Table 2. First ionization energy of some elements
Element	IE (kJ/mol)
iridium (Ir)	865
niobium (Nb)	652
calcium (Ca)	590
selenium (Se)	941